formula  symmetry  case  method  remark  result  experiment
C8H12N2S2Zn2  #36  -  r2SCAN+rVV10  -  distance to the convex hull 95 meV per atom; cohesion energy 4.43 eV per atom; crystallographic density Dx 2.24 g cm⁻³  -
Ga3Al2N2Sb3  R3m  -  r2SCAN meta-GGA  -  lowest zone-center optical phonon frequency (negative if imaginary) 34.82 cm⁻¹  -
Sn2Zr5C3  #166  -  r2SCAN meta-GGA  -  zirconium 4d density of states at the Fermi energy per eV per zirconium atom 0.40; tin 5s density of states at the Fermi energy per eV per tin atom 0.019; tin 5p density of states at the Fermi energy per eV per tin atom 0.20; carbon 2p density of states at the Fermi energy per eV per carbon atom 0.055  -
UGdSr2O6  #225  -  r2SCAN+U  -  valence-band separation Ev1 − Ev2 within the VBM spin channel 1.15 eV; energy separation between the spin-up and spin-down valence-band maxima 1.48 eV  -
YbRhGe  Pnma  -  r2SCAN meta-GGA  -  ytterbium 5d density of states at the Fermi energy per eV per ytterbium atom 0.37; ytterbium 4f density of states at the Fermi energy per eV per ytterbium atom 1.86; rhodium 4d density of states at the Fermi energy per eV per rhodium atom 0.44; germanium 4s density of states at the Fermi energy per eV per germanium atom 0.021; germanium 4p density of states at the Fermi energy per eV per germanium atom 0.42  -
CaMgIn4  Immm  -  r2SCAN meta-GGA  -  ratio of absorption cross-section to particle volume for a small sphere suspended in water at wavelengths of 400 to 700 nm 9.1 μm²/μm³; ratio of absorption cross-section to particle volume for a small sphere suspended in water at wavelengths of 700 to 1350 nm 3.6 μm²/μm³  -
HfCoSi  Pnma  +1.8% shear strain between [001] and [100]  GGA-PBEsol  -  theoretical Eg 0.00 eV  -
RhMgSm4(111) slab  #216  different surface termination  r2SCAN meta-GGA  -  E_surf 1.10 J/m^2  -
MgBa2TeO6  #225  -  rSCAN  -  conduction-band effective mass 0.37 m₀  -
I4/mmm TiAl3(001) on Fm-3m Ni(100)  -  -  r2SCAN+rVV10  -  work per unit area to separate the interface into two free surfaces 4.91 J/m^2; shortest distance across the interface 2.32 Å; work function difference (film minus the substrate) -0.769 eV  -
CrNa6H8  #225  -  r2SCAN + spin-orbit coupling  -  orbital moment of Cr for a-axis magnetisation -0.015 μ_B  -
Ag4KF5(001) slab  #87  -  r2SCAN+rVV10  -  surface ionization potential (IP) 5.56 eV  -
Co5NbTi4  #123  -  r2SCAN meta-GGA  -  elastic constant C11 275 GPa; elastic constant C12 104 GPa; elastic constant C13 117 GPa; elastic constant C33 268 GPa; elastic constant C44 89.5 GPa; elastic constant C66 86.3 GPa  -
Au2BaP4  #70  point defect V_P  r2SCAN with HSE06 band edges  -  zero-phonon line for electron capture in charge state 0 0.35 eV; Franck–Condon relaxation energy on electron trapping by the 0 charge state 0.19 eV; mean phonon energy Eph for capture of an electron by the 0 charge state 21 meV; lower limit of the Huang-Rhys parameter for electron capture at q = 0 9.2; classical barrier height Eb for radiationless electron capture at defect charge 0 0.03 eV  -
WGa2N4  #9  -  r2SCAN meta-GGA  -  magnetization M 0.00 μB per atom  -
In3Au2Pd2  #65  -  r2SCAN meta-GGA  -  total DOS at the Fermi energy calculated with SOC 0.33 per eV per atom  -
hexagonal LiO  P63/mmc  started as P63/mmc  HSE12s  -  theoretical Eg (direct) 4.944 eV  optical gap = 3.0 eV (powder, 295 K, UV/Vis diffuse reflectance)
Ga2MnCl4  #55  -  r2SCAN+U+rVV10 shifted to the HSE06 gap  -  refractive index n (λ → ∞) 2.06; clamped-ion dielectric permittivity ε(∞) 4.23; index of refraction at 589 nm 2.15; long-wavelength birefringence 0.035; Δn at 589 nm 0.047; Abbe coefficient 15  -
Na6SeO6  #148  -  r2SCAN meta-GGA  -  distance to the convex hull 40 meV per atom; cohesion energy 3.42 eV per atom; crystallographic density Dx 3.24 g cm⁻³  -
Ti2PuO6  #12  -  r2SCAN meta-GGA  -  enthalpy of formation -3.41 eV per atom  -
SnNa4O4  #63  -  r2SCAN meta-GGA  -  energy separation ΔE to the next valence band 0.03 eV  -
Pd2NpGe2(100) slab  #139  4.1-Å-thick slab  PBEsol+SOC  -  E_surf 1.40 J/m^2  -
K4UO5  P-1  electrons  r2SCAN + spin-orbit coupling  The electrons are so heavy that they may hop rather than move in bands, which the calculation assumes  maximum power factor divided by relaxation time at room temperature 0.19 ×10¹⁰ W/(m K² s); maximum power factor divided by relaxation time at 600 K 0.10 ×10¹⁰ W/(m K² s); maximum power factor divided by relaxation time at 900 K 0.073 ×10¹⁰ W/(m K² s)  -
Ti2MnNa2Se6  #12  -  r2SCAN meta-GGA  -  electron DOS effective mass 3.8 m₀; effective density of states in the conduction band at room temperature 1.9e+20 cm^-3; gap to the next-higher conduction band in the same spin channel 0.00 eV; separation between the spin-up and spin-down conduction band minima 0.03 eV; hole effective mass 0.55 m₀; mdh* 1.5 m₀  -